Calculated properties

Within r²SCAN, LaPtGaSi [Cmcm] is found to have a real part of the dielectric constant at a wavelength of 633 nm of -1.7 and an ε$_2$ at 633 nm of 16.
Within r2SCAN+rVV10, Zr$_3$Ge(100) with a SrRuO$_3$(010) overlayer is found to have an ideal work of separation of 5.85 J/m², a closest atomic contact across the interface of 2.00 Å and a work function difference (SrRuO$_3$ minus Zr$_3$Ge) of 1.32 eV.
Within r2SCAN+rVV10, BaLaAuTeS$_2$ [Cmcm] is found to have an energy separation ΔE to the next valence band of 0.16 eV.
Within r²SCAN, TiTaZn4 [Pmmm] is found to have a Bader volume averaged over Ti sites of 11.8 Å3, a Bader volume averaged over Ta sites of 16.4 Å3 and a Bader volume averaged over Zn sites of 15.4 Å3.
NiSn(SO$_4$)$_2$ [C2/m] was studied in r2SCAN+U, where its bulk/shear modulus ratio equals 1.90, its longitudinal wave velocity equals 5.23 km s⁻¹, its transverse speed of sound equals 2.91 km s⁻¹, its average speed of sound equals 3.24 km s⁻¹, its Debye temperature T$_D$ equals 412 K and its κ$_{min}$ equals 1.1 W/mK.
ordered Ge$_{0.75}$Sn$_{0.25}$ [C2/m] was studied in r²SCAN, where its ⟨d⟩ from the Sn site to its 4 NNs equals 2.638 Å.
Pd$_2$Ga [Pnma] was studied in r2SCAN+D3, where its enthalpy of formation equals -0.7 eV atom⁻¹. In experiments on it, the formation enthalpy is -193 kJ/mol (by high-temperature direct synthesis calorimetry).
Within GGA-PBEsol, MnSiP$_5$ [P1] is found to have a ρ of 3.81 g/cc and an energy above the convex hull of competing phases of 35 meV atom⁻¹.
Within r²SCAN, Sn on AlGaSb2(110) is found to have an interface energy per unit area of 0.30 J/m².
tsumoite (BiTe) was studied in r2SCAN+rVV10, where its mean Bi on-site force constant equals 75 N/m and its mean Te on-site force constant equals 65 N/m.
Within r²SCAN, LaCrAs$_2$ [R-3m] is found to have a NN Cr–As separation of 2.65 Å and a NN La–As separation of 3.01 Å.
Within GGA-PBEsol, Cu$_3$Al [P6$_3$/mmc] is found to have a D(E) averaged from about 0.2 eV below to about 0.2 eV above E$_F$ of 0.304 states/eV per atom.
Within HSE, BaFe$_2$As$_2$ [I4/mmm] is found to have a CBM effective mass of 0.27 m₀.
D019 Fe3Ge [P63/mmc] (at 300 K) was studied in r²SCAN, where its median mean free path of heat-carrying phonons equals 5.8 nm, its v$_{median}$ of heat-carrying phonons equals 2.3 km s⁻¹ and its thermal-conductivity-weighted median phonon lifetime equals 2.5 ps.
Sn$_4$AsSe$_7$ [Cm] was studied in r2SCAN+rVV10, where its ρ equals 5.84 g/cc.
Within r²SCAN, Sc3Ru3BP2 [P-62m] is found to have an enthalpy of formation of -1.2 eV atom⁻¹.
YScN$_2$ [R-3m] (absolute temperature 300 K) was studied in r²SCAN, where its cubic anharmonic force as a percentage of the harmonic force at classical thermal displacements equals 11, its 4ph percentage of the scattering rate of heat-carrying modes equals 6 and its percentage contribution of tunneling to thermal conductivity equals 2.
Within r2SCAN+rVV10 with HSE06 band edges, a film of WS$_2$(0001) on InAs(111)A is found to have a valence band offset E$_v$(WS$_2$) − E$_v$(InAs) of -0.98 eV and a conduction band offset E$_c$(WS$_2$) − E$_c$(InAs) of 0.23 eV.
Within r²SCAN, Zn$_3$BeTe$_4$ [P-43m] is found to have a powder SHG coefficient of 29.5 pm/V, a largest nonlinear optical coefficient d with fundamental and second harmonic polarised in the same direction of 40.4 pm/V, a real part of the refractive index of 2.754 and a Miller's rule coefficient Δ of 0.104 pm/V.
TiIrRhPt [Pmmm] (-3% [100] uniaxial strain) was studied in GGA-PBEsol (remark: without LO-TO splitting), where its top zone-centre optical mode equals 230 cm-1.
Within GGA-PBEsol, Cr$_4$C$_3$N [P-6m2] is found to have a ρ of 6.73 g/cc, an energy above the convex hull of competing phases of -18 meV atom⁻¹ and a DOS at the Fermi level of 0.29 per eV per atom.
Al on Ge's site next to Y on Ge's site in α-quartz GeO2 [P3121] was studied in HSE (remark: Al_Ge–Y_Ge can rearrange into a lower defect; the host may rearrange around Al_Ge–Y_Ge(+2); Y_Ge can rearrange into a lower defect; the host may rearrange around Y_Ge(+2); a lower state of Y_Ge(+2) may be missing), where its complex binding energy (Al$_\text{Ge}$[0] + Y$_\text{Ge}$[2+] ⇌ (Al$_\text{Ge}$–Y$_\text{Ge}$)[2+], energy released on pairing) equals 0.61 eV.
Within rev-vdW-DF2, SnO [I4/m] is found to have a CBM effective mass of 0.67 m₀.
Within GGA-PBEsol, InZn$_2$Sn [Fm-3m] is found to have an enthalpy of formation of 0.1 eV atom⁻¹.
Be$_2$HgZnS$_4$ [Cm] was studied in SevenNet-l3i5 (machine-learned potential), where its lowest optical-branch frequency at the BZ center (negative for an imaginary mode) equals 43.16 cm-1.
CaErAgTe3 [P21/m] was studied in r2SCAN+rVV10 shifted to the HSE06 gap (remark: 4f levels left out), where its calculated absorption onset energy minus bandgap equals 0.62 eV, its direct optical absorption onset E$_{onset}$ at 10 μm⁻¹ equals 2.72 eV, its α$_{dir}$(589 nm) equals 1.9 per μm and its maximum theoretical PV efficiency for a 0.5-micrometer-thick absorber (direct absorption only) equals 18.3 %.
Within r2SCAN+rVV10, LaCu$_3$Te$_3$ [R-3] is found to have a number of electrons in occupied 5d states per La atom of 2.1, a number of electrons in occupied 4f states per La atom of 0.2, an occupied La 4f band centre relative to the VBM of -1.70 eV, a number of electrons in occupied 3d states per Cu atom of 9.8, an occupied Cu 3d band centre relative to the VBM of -2.61 eV and a number of electrons in occupied 5s states per Te atom of 1.7.
SrAg$_2$SiSeS$_3$ [P1] was studied in r²SCAN, where its NN Si–S separation equals 2.13 Å, its NN Si–Se separation equals 2.29 Å, its NN Ag–S separation equals 2.48 Å and its NN Sr–S separation equals 3.15 Å.
Mn7ZnN2 [P4/mmm] was studied in r²SCAN, where its V/N equals 12 Å³ per atom.
Gd$_3$Au$_3$Bi$_4$ [I-43d] (absolute temperature 300 K) was studied in r2SCAN+rVV10, where its phonon frequency below which 50% of the heat is carried equals 22 cm-1 and its phonon frequency below which 90% of the heat is carried equals 57 cm-1.
Within r2SCAN+U and HSE06, InCrVF6 [P312] is found to have an electronic contribution to the dielectric constant of 2.62, an ε$_{ionic}$ of 7.87, a real part of the refractive index of 1.62, a linear birefringence of 0.026, a sub-gap reflectivity R of 0.056 and an electronic polarisability of 12.3 Å³ per formula unit.
Within r²SCAN, Al$_2$MoO$_6$ [P4$_2$/mnm] is found to have a V/N of 10 Å³ per atom.